First-principles data

Q: What does r²SCAN give for CuDy3GeS7 in P63?
A: The total (electronic + ionic) dielectric constant is 15.1.

Task: estimate the GGA-PBE result for Mg2TiSiO6 in R3.
Answer: total (electronic + ionic) dielectric constant 14.8

Task: estimate the r2SCAN+rVV10 result for LuTeI in P3m1.
Answer: total (electronic + ionic) dielectric constant 10.2

As measured, Hf0.5Zr0.5O2 (ferroelectric orthorhombic, Pca21) has a static permittivity of 40 (film, 10 nm, C-V measurement).
Q: What does GGA-PBEsol give for ZrHfO4 in P-4m2 (+2.4% shear strain between [001] and [110])?
A: The total (electronic + ionic) dielectric constant is 52.2.

Task: estimate the r2SCAN+rVV10 result for Zn3Li2NaP3 in Imm2.
Answer: total (electronic + ionic) dielectric constant 15.3

Q: What does GGA-PBEsol give for ScBN2 in P3m1?
A: The total (electronic + ionic) dielectric constant is 34.1.

Task: estimate the GGA-PBEsol result for corundum-type In2O3 in R-3c (+1.5% shear strain between [1-100] and [0001]) (remark: doubtful).
Answer: total (electronic + ionic) dielectric constant 13.2

In the lab, ScN (Fm-3m) shows a static permittivity of 29.5 (film, spectroscopic ellipsometry).
Q: What does GGA-PBE give for ScN in F-43m (on the lattice of InN)?
A: The total (electronic + ionic) dielectric constant is 15.2.

Experimentally, unstrained C (diamond, Fd-3m) has a static permittivity of 5.5.
Q: What does r²SCAN give for C in Fd-3m (-1% uniaxial strain along [110])?
A: The total (electronic + ionic) dielectric constant is 5.8.

Q: What does r2SCAN+rVV10 give for Zn2NH2F3 in Pc?
A: The total (electronic + ionic) dielectric constant is 7.1.

Q: What does r2SCAN+rVV10 give for Ga4GeS4 in I-4?
A: The total (electronic + ionic) dielectric constant is 10.3.

Task: estimate the r2SCAN+rVV10 result for MoRb2Se4 in P21/m.
Answer: total (electronic + ionic) dielectric constant 7.3

Q: What does GGA-PBEsol give for K2HF in P4/mmm (+3% biaxial strain in the (110) plane, other dimensions held)?
A: The total (electronic + ionic) dielectric constant is 9.4.

Q: What does r2SCAN+rVV10 give for RbCl5 in Cm?
A: The total (electronic + ionic) dielectric constant is 7.2.

Q: What does GGA-PBE give for AlInP2 in P3m1?
A: The total (electronic + ionic) dielectric constant is 11.9.

Q: What does r2SCAN+rVV10 give for AlHgS2 in Pbam?
A: The total (electronic + ionic) dielectric constant is 13.0.

Measurements on WMgCa2O6 (P21/c) find a static permittivity of 18.37 (polycrystal, microwave dielectric measurement).
Q: What does GGA-PBEsol give for WMgCa2O6 in R3?
A: The total (electronic + ionic) dielectric constant is 23.8.

Task: estimate the r²SCAN result for BiAlB2O6 in C2.
Answer: total (electronic + ionic) dielectric constant 6.9

Q: What does GGA-PBEsol give for LuNaS2 in R-3m?
A: The total (electronic + ionic) dielectric constant is 13.3.

Q: What does GGA-PBE give for InAl3N4 in Pm (on the lattice of InGa3N4)?
A: The total (electronic + ionic) dielectric constant is 11.0.

Task: estimate the GGA-PBE result for rock-salt BaTe in Fm-3m (+2.4% uniaxial strain along [001], other dimensions held).
Answer: total (electronic + ionic) dielectric constant 14.0

When YSr2SbO6 (tetragonal) is measured, the static permittivity is 10.9 (at 1 MHz).
Q: What does r²SCAN give for YSr2SbO6 in R-3?
A: The total (electronic + ionic) dielectric constant is 22.6.

When unstrained TiBaO3 (trigonal perovskite, R3m) is measured, the static permittivity is 500 (173 to 203 K, approximate, below 100 MHz).
Task: estimate the GGA-PBE result for rhombohedral TiBaO3 (+2% uniaxial strain along [0001]).
Answer: total (electronic + ionic) dielectric constant 26.5

Q: What does GGA-PBEsol give for defect chalcopyrite Al2HgSe4?
A: The total (electronic + ionic) dielectric constant is 11.5.